GW (G₀W₀@LDA) predicts that RbN3 [P4/mmm] has a calculated band gap of 6.54 eV.
r2SCAN meta-GGA gives zinc-blende CdS [F-43m] a calculated band gap of 1.56 eV. Experiment gives it a band gap of 2.48 eV (cubic).
HSE06 hybrid DFT gives ThGeTe4 [Cmc21] a calculated band gap of 1.25 eV.
r2SCAN meta-GGA gives body-centered cubic Li (-0.75% biaxial strain in the (111) plane) a calculated band gap of 0.00 eV. As measured, unstrained Li (bcc, Im-3m) has a band gap of 0 eV (a metal, no gap).
GW (G₀W₀@PBEsol) predicts that InAlN2 [P3m1] has a calculated band gap of 1.86 eV. Experiment gives Al0.5In0.5N (alloy, wurtzite, P63mc) an optical gap of 2.56 eV (film, sputtered on sapphire, degenerate n-type 10^20-10^21 cm-3, Burstein-Moss shifted).
DFT (PBE) gives MgGeN2 [R-3m] a calculated band gap of 2.25 eV. Measurements on MgGeN2 (Pna21) find a band gap of 4.28 eV (film, optical transmittance).
HSE06 hybrid DFT gives Cu4MgS3 [P-43m] a calculated band gap of 0.00 eV.
DFT (PBEsol) gives AuInBi [P4/nmm] a calculated band gap of 0.00 eV.
TASK gives B1 BaSe (-1.5% uniaxial strain along [110]) a calculated band gap of 3.29 eV. Experiment gives unstrained BaSe (NaCl structure, Fm-3m) a band gap of 3.42 eV (2 K, indirect, X-Gamma).
r2SCAN meta-GGA predicts that MgIrGa [Pnma] has a calculated band gap of 0.00 eV.
HSE06 hybrid DFT predicts that La6PtBr10 [P-1] has a calculated band gap of 0.69 eV.
r2SCAN meta-GGA predicts that ScHfF7 [P42nm] has a calculated band gap of 6.44 eV.